Computed values

Crystal; Space group; Method; Result; experiment
Ba₂NCl; R-3m; r2SCAN+rVV10; "average Ba vibrational frequency ωav 90 cm-1; average N vibrational frequency ωav 238 cm-1; average Cl vibrational frequency ωav 129 cm-1"; -
NaHoP₂O₇; P2₁/c; r2SCAN meta-GGA; "average Na vibrational frequency ωav 162 cm-1; average Ho vibrational frequency ωav 135 cm-1; average P vibrational frequency ωav 650 cm-1; average O vibrational frequency ωav 511 cm-1"; -
Y₂Pd₂In; P4/mbm; r2SCAN meta-GGA; "average Y vibrational frequency ωav 125 cm-1; average Pd vibrational frequency ωav 100 cm-1; average In vibrational frequency ωav 89 cm-1"; -
Cs2IrBr4Cl2; I4/mmm; r2SCAN+rVV10; "mean vibrational frequency 118 cm-1; Debye characteristic temperature from the first moment of the phonon spectrum 226 K; widest gap in the phonon density of states 47 cm-1; zero-point vibrational energy (ZPVE) 21.9 meV/atom; cV(298 K) 0.255 J/g·K"; -
FeS; Cmme; r2SCAN+rVV10; "mean vibrational frequency 231 cm-1; Debye characteristic temperature from the first moment of the phonon spectrum 443 K; widest gap in the phonon density of states 68 cm-1; zero-point vibrational energy (ZPVE) 42.9 meV/atom; cV(298 K) 0.504 J/g·K"; FeS (tetragonal anti-PbO type, P4/nmm): Debye temperature 257 K (single crystal, calorimetric, relaxation calorimetry)
Tb₂O₂S; P-3m1; r2SCAN meta-GGA; "average Tb vibrational frequency ωav 141 cm-1; average O vibrational frequency ωav 419 cm-1; average S vibrational frequency ωav 244 cm-1"; -
AgCd2GaO4; I-42m; r2SCAN meta-GGA; "mean vibrational frequency 276 cm-1; Debye characteristic temperature from the first moment of the phonon spectrum 530 K; widest gap in the phonon density of states 77 cm-1; zero-point vibrational energy (ZPVE) 51.4 meV/atom; cV(298 K) 0.354 J/g·K"; -
Nb₂(PO₄)₃; C2/c; r2SCAN meta-GGA; "mean vibrational frequency 484 cm-1; Debye characteristic temperature from the first moment of the phonon spectrum 929 K; widest gap in the phonon density of states 195 cm-1; zero-point vibrational energy (ZPVE) 90.1 meV/atom; cV(298 K) 0.589 J/g·K"; -
YC₂; C2/m; r2SCAN meta-GGA; "average Y vibrational frequency ωav 170 cm-1; average C vibrational frequency ωav 617 cm-1"; -
WTeSe; P-3m1; r2SCAN+rVV10; "average W vibrational frequency ωav 154 cm-1; average Te vibrational frequency ωav 151 cm-1; average Se vibrational frequency ωav 192 cm-1"; -
Mn3Pd20P6; Fm-3m; r2SCAN meta-GGA; "average Mn vibrational frequency ωav 114 cm-1; average Pd vibrational frequency ωav 128 cm-1; average P vibrational frequency ωav 306 cm-1"; -
RuIrF₆; R-3; r2SCAN meta-GGA; "average Ru vibrational frequency ωav 250 cm-1; average Ir vibrational frequency ωav 183 cm-1; average F vibrational frequency ωav 352 cm-1"; -
A-site-ordered spinel LiFeCr₄O₈; -; r2SCAN+U; "average Li vibrational frequency ωav 413 cm-1; average Fe vibrational frequency ωav 265 cm-1; average Cr vibrational frequency ωav 322 cm-1; average O vibrational frequency ωav 484 cm-1"; -
B2 NiAl; -; r2SCAN meta-GGA; "average Ni vibrational frequency ωav 170 cm-1; average Al vibrational frequency ωav 307 cm-1"; -
Ruddlesden–Popper Sr₄Ti₃O₁₀; -; r2SCAN meta-GGA; "average Sr vibrational frequency ωav 132 cm-1; average Ti vibrational frequency ωav 307 cm-1; average O vibrational frequency ωav 383 cm-1"; -
NaOsO₃; Pnma; r2SCAN meta-GGA; "average Na vibrational frequency ωav 204 cm-1; average Os vibrational frequency ωav 194 cm-1; average O vibrational frequency ωav 439 cm-1"; -